First-principles data

According to r2SCAN+rVV10, hexagonal Ba<sub>5</sub>Bi<sub>3</sub> [No. 193] (T/K = 300) has a κ<sub>L</sub> ∥ a (within one 100 nm grain) of 0.55 W m-1 K-1, a phonon thermal conductivity in the b direction inside one 100 nm grain of 0.55 W m-1 K-1 and a c-axis κ<sub>ph</sub> within one 100 nm crystallite of 0.41 W m-1 K-1.
Measurements on CuAlS2 (chalcopyrite, I-42d) find a density of 3.47 g/cm³ and a bulk modulus of 94 GPa. At the r2SCAN level, tetragonal CuAlS<sub>2</sub> [No. 115] shows a G of 37.6 GPa, an E-modulus of 99.0 GPa, a ν of 0.32, a calculated density of 3.50 g/cm3, a bulk modulus under hydrostatic loading of 89.6 GPa and a universal anisotropy index A^U of 0.84.
At the r2SCAN level, Y2Pt4ZnAl3 [P-4m2] (remark: metallic, and in good metals electrons carry most of the heat) shows a B/G of 3.88, a longitudinal sound velocity of 4.31 km s⁻¹, a shear wave velocity of 1.89 km s⁻¹, an average acoustic velocity of 2.13 km s⁻¹, a θ<sub>D</sub> of 242 K and a κ<sub>min</sub> of 0.65 W m-1 K-1.
According to r2SCAN, a random alloy of Co2Fe0.75Hf0.25Al [Fm-3m] has a ΔE<sub>mix</sub> of 36.3 meV/atom, a solid-solution interaction parameter W of 0.775 eV per shared site, a net spin moment m<sub>s</sub> of 1.00 Bohr magnetons per atom, a calculated density of 8.07 g/cm3 and a (V − V<sub>Vegard</sub>)/V<sub>Vegard</sub> of 0.1 %.
As measured, KPO2F2 (Pnma) has a highest zone-centre phonon of 1340 cm⁻¹ (infrared spectrum). According to r2SCAN, orthorhombic KPO<sub>2</sub>F<sub>2</sub> [No. 62] has a lowest mode Grüneisen parameter among Γ-point phonons above 50 cm⁻¹ of -0.07, a mode Grüneisen parameter γ<sub>i</sub> for the highest zone-centre optical mode of 0.08, a dω/dP of the highest-frequency Γ-point mode of 5.69 cm⁻¹ per GPa, a frequency of the highest optical mode at q = 0 neglecting LO–TO splitting of 1326 1/cm, a pressure derivative of the highest Raman-active phonon frequency of 5.69 cm⁻¹ per GPa and a bulk modulus from hydrostatic compression of 18 GPa.
At the r2SCAN level, hexagonal Y<sub>6</sub>Ni<sub>20</sub>P<sub>13</sub> [No. 174] shows an average Bader volume of Y of 13.6 Å^3, an average Bader volume of Ni of 11.4 Å^3 and an average Bader volume of P of 15.7 Å^3.
At the r2SCAN level, orthorhombic CaEu<sub>4</sub>F<sub>10</sub> [No. 71] shows an average Bader volume of Ca of 11.8 Å^3, an average Bader volume of Eu of 18.2 Å^3 and an average Bader volume of F of 15.1 Å^3.
According to r2SCAN+U, Fe6O5F7 [P1] has an elastic constant C<sub>11</sub> of 178 GPa, an elastic constant C<sub>12</sub> of 123 GPa, an elastic constant C<sub>13</sub> of 116 GPa, an elastic constant C<sub>22</sub> of 210 GPa, an elastic constant C<sub>23</sub> of 104 GPa and an elastic constant C<sub>33</sub> of 252 GPa.